DFT results

MgZnSe2 (R3m, No. 160)
functional: PET-OMAD-S (machine-learned potential)
formation energy: -0.93 eV/atom

PdAu2 (I4/mmm, No. 139)
functional: PBEsol with the coupling to phonons
Sommerfeld coefficient γ: 3.20 mJ/(mol K²)

ZrCl (P-3m1, No. 164)
functional: optB86b-vdW
exfoliation energy: 20.8 meV/Å²

Cs2PdBr4 (P42/mnm), (201) surface
functional: r2SCAN+rVV10
surface energy: 0.17 J/m2

PtS (P42/mmc), at 5 GPa
functional: GW (G₀W₀@PBE)
calculated band gap: 0.92 eV
expt.: PtS (P42/mmc) at ambient pressure: optical gap 0.8 eV (300 K, direct)

CuAu-ordered GaAlN2 (P-4m2)
functional: mBJ
calculated smallest direct gap: 3.937 eV

In2SeS, two-dimensional crystal, bilayer, 180° twist, S on top of In
functional: PBE+D3(BJ)
binding energy of the two layers: 0.292 J/m²

SiP (R-3m, No. 166)
functional: r2SCAN+rVV10
density: 2.39 g/cm³
energy above competing phases: -39 meV/atom
cohesive energy: 4.35 eV/atom
expt.: SiP (Cmc21): density 2.4 g/cm³ (powder)

tetragonal PbTiO3 (P4mm), -1% biaxial strain in the (001) plane
functional: LAK
energy relative to the unstrained cell: 0.800 meV/atom
mean in-plane stress, positive in tension: -1.218 GPa

Sc2ON (P4/mmm)
functional: PBEsol
phonon-limited resistivity at 300 K along the best direction: 10.41 μΩ cm
ratio of the highest to the lowest resistivity by direction: 1.11
phonon-limited resistivity at 77 K by Ziman's formula: 0.37 μΩ cm
rise of the phonon-limited resistivity with temperature at 300 K: 0.49 % per K
Drude lifetime of the electrons at 300 K: 12.6 fs
plasma energy in PBEsol: 5.90 eV

Ba2MgF6 (I4/mmm, No. 139)
functional: r²SCAN
density: 5.14 g/cm³
energy above competing phases: 6 meV/atom
cohesive energy: 5.30 eV/atom

beta-NaN3, initial space group R-3m
functional: PET-OMat-S (machine-learned potential)
bulk modulus: 24 GPa
expt.: NaN3 (C2/m): bulk modulus 17.56 GPa (equation of state)

CsHg2AlF6 (P4_2/mmc, No. 131)
functional: r²SCAN
magnetic moment: 0.00 μB/atom

Ca2Pb (P63/mmc)
functional: r2SCAN with spin-orbit coupling
inversion energy by r2SCAN (negative if inverted): -1.38 eV

Cs2RbNa2H5 (I4/mmm, No. 139)
functional: r2SCAN+rVV10
magnetic moment: 0.00 μB/atom

NbRe (Pm-3m, No. 221)
functional: isotropic Eliashberg theory in PBEsol
superconducting temperature by isotropic Eliashberg theory: 0.0 K
expt.: NbRe (D8_b (sigma, FeCr type), P42/mnm): superconducting temperature 3.8 K

Ba2GaSbS5 (Pnma, No. 62)
functional: an independent-particle absorption spectrum (r2SCAN+rVV10, shifted to HSE06's gap)
birefringence at 589 nm: 0.122
refractive index at 589 nm: 2.57
calculated height of the onset of absorption above the band gap: 0.10 eV

K2SnS3 (Cmcm, No. 63)
functional: r2SCAN+rVV10
density: 2.83 g/cm³
cohesive energy: 3.48 eV/atom

AlSb(110) slab, film thickness 8.7 Å
functional: PBE
surface ionization energy: 4.69 eV
expt.: surface ionisation energy 5.22 eV (single crystal, (110) face, 2e+17 carriers per cm³, 300 K, p-type, photoemission threshold)

BaSnI (P-3m1, No. 164)
functional: the learned potential PET-MAD, at its own relaxed structure and not DFT's
volume in a learned potential, at its own relaxed structure: 43.64 Å³ per atom
formation energy in a learned potential, at its own relaxed structures: -1.354 eV per atom
energy above rivals in a learned potential, at its own relaxed structures: 61 meV per atom

Zn-doped AlSb (10^19 cm⁻³) grown at 450 °C with an anion share of 0.5
functional: VASP (PBEsol with hybrid band edges)
log10 of the holes per cm³: 18.99
acceptor level: 0.0335 eV
log10 of the solubility per cm³: 18.79
supersaturation: 0.0593 eV

Fe3VO6 (Pna2_1, No. 33)
functional: r2SCAN+U
density: 4.87 g/cm³
energy above competing phases: 67 meV/atom

MoPt2-type VPt2
functional: PBEsol
lattice constant a: 2.706 Å
lattice constant b: 3.777 Å
lattice constant c: 8.295 Å
density: 17.28 g/cm³
mean distance to the nearest neighbour: 2.671 Å
expt.: a = 2.724, b = 8.302 Å (X-ray powder diffraction, on the paper's own axes)

Li3BO3 (R3c, No. 161)
functional: r²SCAN
density: 2.31 g/cm³
cohesive energy: 5.17 eV/atom

MgIn2Te4 (P-42m, No. 111)
functional: r2SCAN+rVV10
magnetic moment: 0.00 μB/atom

HfO2(100) slab (Pca2_1, No. 29), film thickness 7.8 Å
functional: PBEsol
remark: doubtful: a label or description may not fit the structure that was computed
surface electron affinity: 3.18 eV
expt.: HfO2 (phase not stated): surface electron affinity 2.5 eV

NbHfCN (P4/mmm, No. 123)
functional: PBEsol
remark: without LO-TO splitting
highest zone-center phonon: 599 cm-1

CsGeBi (P6_3mc, No. 186)
functional: r2SCAN+rVV10
shear modulus: 15 GPa
Young's modulus: 37 GPa

TaWTiRu (F-43m, No. 216)
functional: r²SCAN
formation energy: -0.12 eV/atom

CuZr3Te6 (P2_1/m, No. 11)
functional: r2SCAN, from the Fermi surface
mean plasma frequency: 1.53 eV

Ti2MoCN2 (I4/mmm, No. 139)
functional: PBEsol
resistivity times mean free path, ρλ (in the basal plane): 5.534 10⁻¹⁶ Ω m²
resistivity times mean free path, ρλ (along c): 22.44 10⁻¹⁶ Ω m²
Poisson's ratio (Hill average): 0.249
longitudinal speed of sound in a polycrystal: 9.243 km/s
transverse speed of sound in a polycrystal: 5.342 km/s
elastic Debye temperature: 830.3 K

SrPt2 (P6/mmm, No. 191)
functional: PBE
density: 10.94 g/cm³
energy above competing phases: 90 meV/atom
cohesive energy: 4.99 eV/atom
states at Fermi level: 0.28 per eV per atom
expt.: SrPt2 (Cu2Mg type (C15), Fd-3m): density 13.65 g/cm³